Simulation summary

Crystal; Space group; Case; Method; Remark; Volume [Å³/atom]; expt.
Co4Cu5; #139; -; r2SCAN; -; 11.2; -
K2VO(P2O7); #100; -; r²SCAN+U; -; 14.3; volume 14.28 Å³/atom (diffraction)
Li2FeCoAs2; #115; -; r2SCAN; -; 15.0; -
Bi3InS6; #11; -; r²SCAN+rVV10; -; 24.5; -
Zn(OH)2; P212121; -; HSE06+D3; -; 10.3; volume 10.65 Å³/atom (5 K, diffraction)
MgBeZn2S4; #156; -; TM; doubtful: the cell isn't fully relaxed; 18.8; -
BaAlRhO4; #11; -; r2SCAN; -; 13.3; -
Si3Ge2Sn; #119; external pressure of 1 GPa; TM; doubtful: the cell isn't fully relaxed; 22.4; -
TiAlO3; #148; (0001) in-plane biaxial strain of -0.5%; MACE-MPA-0 (machine-learned potential); -; 9.6; -
NbC; P-6m2; -; TPSS; -; 11.8; NbC (Fm-3m): volume 11.16 Å³/atom (diffraction)
MnFe14Zn; Cmmm; -; r2SCAN; -; 12.0; -
BaGa; #166; -; vdW-DF-cx; -; 37.4; -